DFT results

We ran r²SCAN on tetragonal B2 Mn1 W1 (I4$_{1}$md, tetragonal) and found that its average volume per atom is 9.5 A^3/atom.

When orthorhombic B5 Mn1 Ta4 (Cmcm, orthorhombic) (compare: mixture) is calculated with RPBE against the same mixture, the energy above the competing-phase mixture (RPBE) is 30 meV per atom.

We ran PET-MAD-S 1.6 (machine-learned potential) on tetragonal Al1 Nb1 Pt1 Ru1 (P4mm, tetragonal) and found that its compression modulus is 200 GPa.

When tetragonal Cl2 Cs1 F1 (P4/mmm, tetragonal) is calculated with HSE, the calculated minimum direct band gap is 4.15 eV.

We ran r²SCAN on tetragonal potassium tetrabromoaluminate (KAlBr$_{4}$) (I4$_{1}$/a, tetragonal) and found that its calculated VBM–CBM gap is 4.69 eV.

We ran HSE on Lu2TeO6 (P42/mnm) (remark: without LO-TO splitting) and found that its highest optical phonon frequency at Γ is 781 1/cm.

When KNa2B3O6 (P21/c) is calculated with r²SCAN, the ρ is 2.49 g cm⁻³, the E$_{compound}$ − E$_{competing}$ phases is 14 meV per atom and the energy of cohesion is 5.65 eV/atom.

When trigonal Hg2 S1 Se1 (P3m1, trigonal) is calculated with LDA, the lowest ω$_{opt}$(Γ) (< 0 if imaginary) is 21.20 1/cm.

When RbUF4 (Pnma) is calculated with r²SCAN (remark: the magnetic order is undecided), the highest magnetic moment on any atom is 2.48 Bohr magnetons, the magnetic polarization J is 0.00 T and the E(lowest non-FM order) − E(FM) is -1 meV per magnetic atom.

We ran PET-OMat-S (machine-learned potential) on cubic Al1 Lu1 Ni1 Re1 (F$\bar{4}$3m, cubic) and found that its E$_{form}$ is -0.05 eV/atom.

When diamond (carbon) is calculated with r²SCAN (remark: without LO-TO splitting), the highest optical phonon frequency at Γ is 1325 1/cm. Experimentally, it has a highest zone-centre phonon of 1333 cm⁻¹ (diamond, single crystal, confocal micro-Raman).

When tetragonal Cl5 Cs3 I2 Pb2 (I4/mmm, tetragonal) is calculated with r2SCAN+rVV10, the ρ is 4.37 g cm⁻³, the E$_{compound}$ − E$_{competing}$ phases is 7 meV per atom and the energy of cohesion is 3.24 eV/atom.

We ran GGA-PBEsol on D022-TiGa$_{3}$ and found that its room-temperature resistivity is 11.7 uOhm cm.

We ran r²SCAN on monoclinic F5 Tl1 Zr1 (P2$_{1}$/c, monoclinic) and found that its average volume per atom is 15.0 A^3/atom. Experiment gives it a volume of 15.10 Å³/atom (diffraction).

When monoclinic Co2 Fe1 Ni1 (C2/m, monoclinic) is calculated with GGA-PBE, the DOS near E$_{F}$ (about ±0.2 eV) is 1.057 states/eV per atom, the avg. Fermi velocity v$_{F}$ is 2.700 10⁵ m/s, the spin polarisation of the electronic states near the Fermi level is -70.27 % and the maximum spin magnetic moment on a single atom is 2.612 Bohr magnetons.

We ran r2SCAN+rVV10 on CH4O2Se (P-1) and found that its net spin moment is 0.00 μB per atom.